| compound | symmetry | system | functional | remark | result | expt. |
|---|---|---|---|---|---|---|
| monoclinic InSnY2 | P21/m | - | DFT-r2SCAN | - | principal component of the electric field gradient at the indium site -11.9 ×10²¹ V/m²; EFG asymmetry parameter η at the In site 0.54; magnitude of e²qQ/h at the In site 222 MHz; highest pure quadrupole resonance frequency of indium 36.1 MHz; principal component of the electric field gradient at the tin site -8.06 ×10²¹ V/m²; EFG asymmetry parameter η at the Sn site 0.17 | - |
| hexagonal AsHoPt | P63/mmc | - | DFT-r2SCAN | - | imaginary part of the interband dielectric function at 3 eV 12; imaginary part of the interband dielectric function at 5 eV 8.7 | - |
| tetragonal As2LaRu2 | I4/mmm | - | r²SCAN+SOC | - | atomic volume 19.1 Å^3/atom | - |
| tetragonal Ga4Ir5Mn | P4/mmm | - | DFT-r2SCAN | - | relative change in magnetic moment per unit volumetric strain, (dM/M)/(dV/V) 0.33; B 238 GPa | - |
| rhombohedral GeSbZr2 | R-3m | - | DFT-r2SCAN | - | g(EF) 0.50 per eV per atom | - |
| monoclinic As3PTe6 | Cm | - | PBEsol+D3(BJ) | doubtful: it includes the strain energy of another functional's geometry | mixing energy relative to As2Te3 and P2Te3 in the R-3m structure 14.39 meV atom⁻¹ | - |
| BaSnF6 | R-3 | (01-12) surface, ending in F over F, from the bulk band edges | DFT-r2SCAN | - | surface electron affinity (EA) 3.60 eV | - |
| orthorhombic AlCu2 | Cmcm | - | DFT-r2SCAN | - | atomic volume 12.4 Å^3/atom | - |
| tetragonal CaHfIr2Ta | I-4m2 | - | DFT-r2SCAN | - | spectral reflectance R(λ) at 450 nm 36 %; spectral reflectance R(λ) at 550 nm 41 %; spectral reflectance R(λ) at 633 nm 46 %; spectral reflectance R(λ) at 650 nm 46 % | - |
| monoclinic C10H9Br4N3Pt | P21/m | - | r²SCAN+rVV10 shifted to the HSE06 gap | - | calculated optical absorption onset relative to Eg 0.15 eV; direct optical absorption onset E_onset at 10 μm⁻¹ 2.47 eV; direct absorption coefficient at 589 nm 1.1 per μm; ideal PCE at 0.5 μm absorber thickness (direct transitions only) 19.7 % | - |
| RbSbClF3 | P-1 | - | DFT-r2SCAN | - | ΔE(VB1–VB2) 0.16 eV | - |
| Th6Mn23-type Fe23Zr6 | - | (111)-oriented surface | DFT-r2SCAN | - | surface energy per unit area 2.34 J m⁻² | - |
| cubic In3Te4 | P-43m | - | r²SCAN+rVV10 | - | C11 23.1 GPa; C12 17.9 GPa; C44 2.6 GPa | - |
| orthorhombic BaCuLaSe2Te | Cmcm | - | HSE06 with spin–orbit coupling | - | intrinsic σ/τ at 900 K 0.00030 ×10¹⁸ per Ω m s | - |
| CsGeB3O7 | Pna21 | - | DFT-r2SCAN | - | peak electromechanical coupling k² of the shear thickness mode 0.6 %; max. e31,f (clamped film) 0.11 C/m²; maximum energy harvesting figure of merit 0.26 GPa | - |
| orthorhombic Se2Si | - | under biaxial strain of +3% in the (001) plane | r²SCAN+D3(BJ) | without LO-TO splitting | highest Γ-point phonon frequency 509 1/cm | unstrained Se2Si (bulk chain structure of edge-sharing tetrahedra, Ibam): highest zone-centre phonon = 515 cm⁻¹ (Raman) |